First-principles data

* ZnSe (110) [F-43m]/NaTlO2 (10-14) [R-3m]: r²SCAN+rVV10 interfacial work of separation 0.452 J m-2, shortest distance across the interface 2.03 Å, interface dipole Δ 1.93 eV
* Te2SO4F6 (space group P2_12_12_1): r2SCAN (remark: signs depend on the cell's orientation) electronic term of the EO tensor element r41 -0.49 pm/V, electronic term of the EO tensor element r63 -0.55 pm/V, electronic term of the EO tensor element r52 -0.54 pm/V
* infinite-layer YNiO2 (space group P4/mmm): PBEsol+U+SOC electronic DOS in a window of about ±0.2 eV centered on the Fermi energy 0.319 states/eV per atom, magnitude of the largest atomic orbital magnetic moment 0.022 μB
* WSi (space group P213): PBEsol volume 14.2 A^3/atom
* Li2NiO2F (space group C2/m): r²SCANh calculated Eg 1.90 eV
* MgNi6In5 (space group Immm): r2SCAN Ni–In nearest-neighbor distance 2.64 Å, Mg–Ni nearest-neighbor distance 2.72 Å
* AuTlBr4 (space group C2/m): LDA lowest optical phonon frequency at Γ (imaginary shown as negative) 33.89 cm-1
* Cu2MnSnTe2Se2 (space group C2), at 300 K: r²SCAN+rVV10 lattice thermal conductivity κL 4.7 W m-1 K-1, κ_lat without phonon-isotope scattering 4.7 W m-1 K-1, lattice thermal conductivity at a grain size of 100 nm 2.4 W m-1 K-1, lattice thermal diffusivity (D_lat) 3.1 mm²/s, isochoric heat capacity Cv 1.53 MJ/(m³ K), heat-capacity-weighted anharmonic linewidth (% of frequency) 2.2
* HfP2S6 (space group R3): r²SCAN+rVV10 and r²SCAN frequency of the strongest IR mode 568 cm-1, integrated intensity of the strongest infrared absorption band 1517 km/mol, total infrared absorption intensity 3940 km/mol, maximum polar-mode LO frequency ωLO 606 cm-1
* alpha-quartz-type GaAsO4 (space group P3_121): revPBE+D3 C33 99.9 GPa, C44 27.6 GPa, C66 16.5 GPa [experiment: C33 = 103.5 GPa (single crystal, Brillouin spectroscopy), C44 = 30.7 GPa (single crystal, Brillouin spectroscopy), C66 = 19.2 GPa (experiment quoted from Cambon et al.)]
* GdOCl (space group P4/nmm): r2SCAN net magnetic moment μ 0.00 μ_B/atom
* V5Ga (space group Cmmm): HSE06 lowest optical phonon frequency at Γ (imaginary shown as negative) 142.5 cm-1